Computed values

DFT (r2SCAN) predicts that CaTiO$_{3}$ (calcium titanium oxide) [Cmcm, orthorhombic] has an average high-frequency dielectric constant ε$_{∞}$ of 5.64. In experiments on CaTiO3 (Pnma), the electronic permittivity is 5.7 (single crystal, infrared reflectivity fit).
MACE-MPA-0 (machine-learned potential) gives intermetallic PdAu$_{2}$Zn [I$\bar{4}$m2, tetragonal] (remark: without LO-TO splitting) a highest-frequency Γ mode without LO–TO splitting of 148 1/cm.